Simulation summary

According to r²SCAN, AlB2-type yttrium diboride (P6/mmm) ((0001)-plane biaxial strain: -2.4%) has a mean atomic volume of 11.7 Å3/atom. Experiment gives unstrained YB2 (P6/mmm) a volume of 11.98 Å³/atom (diffraction).

According to r²SCAN, Bi1 F4 Sr3 (P4/mmm) has a net magnetic moment μ of 0.00 μB per atom.